Simulation summary

Within r²SCAN, at 300 K with vibrations, ZrMo2N4 in Cc is found to have a V(300 K) from r2SCAN with phonon contributions of 11.48 Å³ per atom.
Rh₆BaB₄ in P6/mmm was studied in r²SCAN, at 300 K with vibrations, where its V(300 K) from r2SCAN with phonon contributions equals 14.53 Å³ per atom.
Within r²SCAN, at 300 K with vibrations, C15 CaNi2 in Fd-3m is found to have a V(300 K) from r2SCAN with phonon contributions of 15.26 Å³ per atom.
Measurements on Au3Ba4Si20 (Pm-3n) find a volume of 20.96 Å³/atom (diffraction). type-I clathrate Au₃Ba₄Si₂₀ was studied in r²SCAN, at 300 K with vibrations, where its V(300 K) from r2SCAN with phonon contributions equals 21.39 Å³ per atom.